Simulation summary

Al₂SrSi₂O₈ (space group P3̄) (on the lattice of BaAl2Si2O8) was studied in PBEsol, where its minimum optical phonon frequency ω_min at the Γ point (imaginary modes negative) equals 78.10 1/cm. Al₂O₃ (space group P6₃/mmc) (at 4 GPa) was studied in PBEsol, where its minimum optical phonon frequency ω_min at the Γ point (imaginary modes negative) equals 156.4 1/cm, its directionally averaged lattice thermal conductivity κ_L at 300 K equals 19.19 W m-1 K-1, its lattice thermal conductivity κ_⊥ (normal to c) at 300 K equals 18.66 W m-1 K-1, its κ_ph ∥ c at 300 K equals 20.25 W m-1 K-1 and its average κ_L at 300 K (isotopically pure) equals 19.21 W m-1 K-1. Experiment gives Al2O3 (corundum, R-3c) at ambient pressure a thermal conductivity of 0.3 W/(cm K) (in the basal plane, 298 K). Experiment gives Al2O3 (phase not stated) at ambient pressure a thermal conductivity of 0.35 W/(cm K) (ceramic, 99.7 HF grade). Experiment gives Al2O3 (sapphire, R-3c) at ambient pressure a thermal conductivity of 35 W/(m K) (single crystal, along c, 311 K, high vacuum apparatus). PbSnCd₂PAs₃ (space group P1) was studied in HSE06, where its minimum optical phonon frequency ω_min at the Γ point (imaginary modes negative) equals 46.38 1/cm. Li2SiSSe2 (space group Imm2) (on the lattice of Li2GeSSe2) was studied in LC-ωPBE, where its minimum optical phonon frequency ω_min at the Γ point (imaginary modes negative) equals 64.06 1/cm. Hf₄SiC₂P (space group P6̄m2) was studied in PET-OMAD-S (machine-learned potential), where its minimum optical phonon frequency ω_min at the Γ point (imaginary modes negative) equals 76.50 1/cm. InCu₂ (space group Cmcm) (+1.5% biaxial strain in the (001) plane) was studied in CHGNet 0.3.0 (machine-learned potential), where its minimum optical phonon frequency ω_min at the Γ point (imaginary modes negative) equals 39.45 1/cm. Within PBEsol, Cu2BiAlOSe3 (space group P1) (remark: doubtful: it relaxed to a cell whose proportions differ from the given one's by over 8%) is found to have a minimum optical phonon frequency ω_min at the Γ point (imaginary modes negative) of 47.21 1/cm. Mg2HgZnS4 (space group R3m) was studied in r²SCAN, where its minimum optical phonon frequency ω_min at the Γ point (imaginary modes negative) equals 26.93 1/cm and its lattice thermal conductivity κ_⊥ (normal to c) at 300 K equals 5.194 W m-1 K-1. Within rev-vdW-DF2, 1T-NbTe₂ (space group P3̄m1) (-0.5% uniaxial strain along [1-100]) is found to have a minimum optical phonon frequency ω_min at the Γ point (imaginary modes negative) of 106.1 1/cm. Within HSE06, Ag₂MgGeSe₄ (space group I4̄2m) is found to have a minimum optical phonon frequency ω_min at the Γ point (imaginary modes negative) of 41.30 1/cm. Within PBEsol, RbKO (space group P4/nmm) is found to have a minimum optical phonon frequency ω_min at the Γ point (imaginary modes negative) of -46.84 1/cm. Within PBEsol, Pb₅S₄Te (space group R3̄m) (-2% biaxial strain in the (11-20) plane) is found to have a minimum optical phonon frequency ω_min at the Γ point (imaginary modes negative) of 30.80 1/cm. Ag₄NaCl₅ (space group I4/mmm) was studied in PET-MAD-S 1.6+D3(BJ) (machine-learned potential), where its minimum optical phonon frequency ω_min at the Γ point (imaginary modes negative) equals 10.24 1/cm. ferroelectric orthorhombic HfO₂ was studied in PBEsol, where its minimum optical phonon frequency ω_min at the Γ point (imaginary modes negative) equals 123.2 1/cm, its directionally averaged lattice thermal conductivity κ_L at 300 K equals 12.05 W m-1 K-1 and its average κ_L at 300 K (isotopically pure) equals 12.09 W m-1 K-1. In the lab, HfO2 (phase not stated) shows a thermal conductivity of 1.73 W/(m K) (ceramic). Within PBEsol, Ba2MgN6C6O6 (space group R-3) is found to have a minimum optical phonon frequency ω_min at the Γ point (imaginary modes negative) of 83.17 1/cm. Within PET-OMat-S (machine-learned potential), Al₅N₂P₂Sb (space group R3m) (+2.25% uniaxial strain along [11-20], other dimensions held) is found to have a minimum optical phonon frequency ω_min at the Γ point (imaginary modes negative) of 54.90 1/cm. In2Ga2N3As (space group Pmm2) was studied in HSE03, where its minimum optical phonon frequency ω_min at the Γ point (imaginary modes negative) equals 60.90 1/cm. Sb₂O₂Se (space group I4/mmm) was studied in optB88-vdW, where its minimum optical phonon frequency ω_min at the Γ point (imaginary modes negative) equals -51.03 1/cm. Within vdW-DF3-opt2, HgBe₂SSe₂ (space group Cmc2₁) is found to have a minimum optical phonon frequency ω_min at the Γ point (imaginary modes negative) of 39.67 1/cm. 3R-WS2 (space group R3m) (-0.5% uniaxial strain along [11-20]) was studied in r2SCAN+D3(BJ), where its minimum optical phonon frequency ω_min at the Γ point (imaginary modes negative) equals 299.8 1/cm, its directionally averaged lattice thermal conductivity κ_L at 300 K equals 131.7 W m-1 K-1, its lattice thermal conductivity κ_⊥ (normal to c) at 300 K equals 195.8 W m-1 K-1, its κ_ph ∥ c at 300 K equals 3.449 W m-1 K-1 and its average κ_L at 300 K (isotopically pure) equals 180.4 W m-1 K-1. When unstrained WS2 (P63/mmc) is measured, the thermal conductivity is 53 W/(m K) (bilayer), the thermal conductivity is 124 W/(m K) (in the basal plane, 295 K) and the thermal conductivity is 1.7 W/(m K) (along c, 295 K). Within r²SCAN, NaYIn2Br6 (space group R3) (+1.8% shear strain between [0001] and [11-20]) is found to have a minimum optical phonon frequency ω_min at the Γ point (imaginary modes negative) of 27.91 1/cm, an average ε_∞ of 3.708 and a long-wavelength refractive index n_∞ averaged over polarisation directions of 1.926. MoCo2 (space group Immm) (+3% biaxial strain in the (001) plane) was studied in PBEsol, where its minimum optical phonon frequency ω_min at the Γ point (imaginary modes negative) equals 127.9 1/cm. Within HISS, inverse Heusler Fe2CoSi (space group F-43m) (-0.75% biaxial strain in the (001) plane) (remark: doubtful: the cells may be in different spin or electronic states, so their differences needn't come from the stated change) is found to have a minimum optical phonon frequency ω_min at the Γ point (imaginary modes negative) of -126.4 1/cm. Within MACE-MPA-0 (machine-learned potential), GaInBaTe₄ (space group P4̄2m) is found to have a minimum optical phonon frequency ω_min at the Γ point (imaginary modes negative) of 30.00 1/cm. RhFe₅ (space group C2/m) was studied in r²SCAN, where its minimum optical phonon frequency ω_min at the Γ point (imaginary modes negative) equals 149.1 1/cm. Within rigid-ion Morse (force field), BaZnO2 (space group P3121) (-2% uniaxial strain along [1-100]) is found to have a minimum optical phonon frequency ω_min at the Γ point (imaginary modes negative) of 87.66 1/cm. AlGa₃P₂Sb₂ (space group R3m) was studied in PET-OMat-S (machine-learned potential), where its minimum optical phonon frequency ω_min at the Γ point (imaginary modes negative) equals 39.21 1/cm. Within PET-MAD-S 1.6 (machine-learned potential), InZnTi₄N₂ (space group P6̄m2) (-3% uniaxial strain along [1-100], other dimensions held) is found to have a minimum optical phonon frequency ω_min at the Γ point (imaginary modes negative) of 79.97 1/cm. Within HSE06, Al₃Ru₄Nb (space group Cmmm) is found to have a minimum optical phonon frequency ω_min at the Γ point (imaginary modes negative) of 149.8 1/cm. Within PET-MAD-S 1.6 (machine-learned potential), Ag₅Rb (space group P6/mmm) is found to have a minimum optical phonon frequency ω_min at the Γ point (imaginary modes negative) of 52.01 1/cm. Cu₃AgRu₂ (space group Amm2) (at 6 GPa) was studied in r²SCAN, where its minimum optical phonon frequency ω_min at the Γ point (imaginary modes negative) equals 60.03 1/cm. CdRhIrTi (space group I4̄m2) (on the lattice of TiIrRhIn) was studied in r²SCAN, where its minimum optical phonon frequency ω_min at the Γ point (imaginary modes negative) equals 128.1 1/cm.